PBEsol gives PtCoNi6 (Pmm2) an atomic volume of 11 Å3/atom.
r2SCAN predicts that MnRe₃Ga₄Si₄ (manganese rhenium gallium silicide) (I4mm, No. 107) has an atomic volume of 13 Å3/atom.
r²SCAN+rVV10 predicts that NaLi2TlI4 (I-42m) has an atomic volume of 40 Å3/atom.
r²SCAN+rVV10 predicts that AsOF (P21) has an atomic volume of 16 Å3/atom.
HSE06 gives HfTi₂CrC₄ (hafnium titanium chromium carbide) (C2/m, No. 12) an atomic volume of 10 Å3/atom.
PBEsol predicts that the Ti-Ni compound Ti₂Ni₇ (Fmmm, No. 69) has an atomic volume of 11 Å3/atom.
LDA gives Nowotny–Juza ZnLiAs (P = 6 GPa) an atomic volume of 15 Å3/atom.
PBEsol predicts that AlIr₂Mn₂Ti₂Ge (P4̄m2, No. 115) has an atomic volume of 13 Å3/atom.
r²SCAN+rVV10 predicts that Cs2ReBr4Cl2 (C2/m) has an atomic volume of 32 Å3/atom.
HSE06 gives In2GaAlP4 (P3m1) (at 4 GPa) an atomic volume of 22 Å3/atom.
r2SCAN predicts that the Sc-Pd compound Sc₇Pd₃ (P6₃mc, No. 186) has an atomic volume of 22 Å3/atom.
optB88-vdW predicts that the Pd-Au compound Pd₅Au (P4/mmm, No. 123) has an atomic volume of 16 Å3/atom.
In the lab, Ba3V2O8 (R-3m) shows a volume of 15.88 Å³/atom (diffraction). PBE+D3 predicts that Ba₃V₂O₈ (barium vanadium oxide) (R3̄m, No. 166) has an atomic volume of 16 Å3/atom.
When VAgO3 (C2/c) is measured, the volume is 14.08 Å³/atom (diffraction). r2SCAN gives β-VAgO₃ (Cm, No. 8) an atomic volume of 12 Å3/atom.
As measured, SrO2 (I4/mmm) at ambient pressure has a volume of 13.76 Å³/atom (diffraction). PBEsol gives SrO₂ (strontium oxide) (Immm, No. 71) (P = 10 GPa) an atomic volume of 14 Å3/atom.
r2SCAN gives the Mg-Ta-Pt compound Mg₅TaPt₆ (Cmmm, No. 65) an atomic volume of 16 Å3/atom.
r2SCAN gives K₄ThO₄ (potassium thorium oxide) (C2/m, No. 12) an atomic volume of 21 Å3/atom.
r²SCAN+D3(BJ) predicts that C₄H₉NO₂Se (P1̄, No. 2) (+0.5% uniaxial deformation along [010]) has an atomic volume of 9 Å3/atom.
PET-MAD-S 1.6 (machine-learned potential) predicts that PbZn3Se2Te2 (Amm2) has an atomic volume of 28 Å3/atom.
r2SCAN gives Ni3IrPt4 (I4/mmm) an atomic volume of 14 Å3/atom.
r2SCAN predicts that LaNiN (lanthanum nickel nitride) (P4₂/mmc, No. 131) has an atomic volume of 16 Å3/atom.
SG4 gives Nb₂Zr₂CN (P2/m, No. 10) an atomic volume of 15 Å3/atom.
r2SCAN predicts that SnCdTeO₆ (P312, No. 149) has an atomic volume of 13 Å3/atom.
r2SCAN gives MgFeGe (magnesium iron germanide) (P4/nmm, No. 129) an atomic volume of 16 Å3/atom.
r2SCAN gives Ni₃GaH (nickel gallium hydride) (Pm3̄m, No. 221) an atomic volume of 9 Å3/atom.
r2SCAN predicts that AlSiP (R3m, No. 160) has an atomic volume of 20 Å3/atom.
r²SCAN+rVV10 gives Ag₂MgSnTe₄ (silver magnesium tin telluride) (I4̄2m, No. 121) an atomic volume of 33 Å3/atom.
LDA predicts that SiTe2 (I-42d) (remark: doubtful: it relaxed to a cell whose proportions differ from the given one's by over 8%) has an atomic volume of 31 Å3/atom.
r²SCAN+U predicts that Pu(SO4)2 (R3) has an atomic volume of 16 Å3/atom.
PET-OMat-S (machine-learned potential) gives the Co-Ag-Ni compound Co₃Ag₂Ni₃ (P3m1, No. 156) an atomic volume of 13 Å3/atom.
r2SCAN gives the Ba-Pb-Sn compound BaPbSn (P3m1, No. 156) an atomic volume of 37 Å3/atom.
WC gives BaCuCrAs₂ (barium copper chromium arsenide) (I4̄m2, No. 119) (spin-parallel state) an atomic volume of 21 Å3/atom.